First-principles data

formula, space group, system, theory, remark, computed band gap [eV], lab value
Li10Zr6S17, "C2/m, No. 12", -, HSE06, -, 1.85, -
LuOCl, "Pmmn, No. 59", -, DD-r2SCANH with spin-orbit coupling, -, 8.21, -
K2PtBi2, "Cmcm, No. 63", -, r2SCANh, -, 0.45, -
Tm2GeI2, "R-3m, No. 166", -, vdW-DF-cx, 4f levels left out, 0.06, -
InAlO3, "R32, No. 155", -, WC, -, 2.48, -
Sr2GaSbO6, I4/m, -, HSE06, -, 3.24, "band gap 3.83 eV (B-site ordered tetragonal double perovskite, powder, 300 K, diffuse reflectance)"
CoAuSi4, "R-3m, No. 166", -, PBE, -, 0.00, -
ZnBeSe2, P63mc, -, HSE06, -, 3.31, -
Pb2YSbO6, "R3, No. 146", -, HSE06, -, 4.11, -
LiC2H, "P2_1/m, No. 11", -, HSE06, -, 5.24, -
α-Ta2C, -, "biaxial ε∥ = -2.4%, (0001) plane", r2SCAN, -, 0.00, "unstrained Ta2C (P-3m1): band gap 0 eV (a metal, no gap)"
LiSnP, P4/nmm, -, HSE06, -, 0.00, -
Zn2SSe, "P-4m2, No. 115", "biaxial ε∥ = -1%, (001) plane", PBE, -, 1.57, -
Rb3NbS4, I-43m, -, HSE06, -, 3.22, -
Be4In3Al5S16, "R-3m, No. 166", -, r2SCAN, -, 1.84, -
TlSbO3, P-31c, -, HSE06, -, 3.53, -
CsBr3, "R-3m, No. 166", -, DD-r2SCANH with spin-orbit coupling, -, 4.17, -
rhombohedral La2CoMnO6, -, -, r2SCAN+U, -, 1.60, -
cubic CaZrF6, "Fm-3m, No. 225", -, HSE06, -, 9.26, -
TaW2CN2, "P-6m2, No. 187", -, r2SCAN, -, 0.00, -
In, Im-3m, -, PBE+D3, -, 0.00, "In (I4/mmm): band gap 0 eV (a metal, no gap)"
KVMoO6, "Pnma, No. 62", -, r2SCAN, -, 3.26, -
AgCd2ScTe4, "R3m, No. 160", -, HSE06, -, 1.29, -
Ge2STe, "Pm, No. 6", "biaxial ε∥ = -0.8%, (001) plane", LDA, -, 0.00, -